Computed values

intermetallic YScMg14 (space group Cm), pH: 7 | a Pourbaix diagram (r2SCAN, with tabulated energies of ions and oxides) | Gibbs free energy relative to the stable Pourbaix phases at 0 V and pH 7: 4.44 eV per atom | dissolved plus gaseous atom fraction on an O- and H-free basis (pH = 7, E = 0 V): 94 % | volume ratio of oxygen-containing solid products to the parent phase at pH 7 and 0 V: 0.1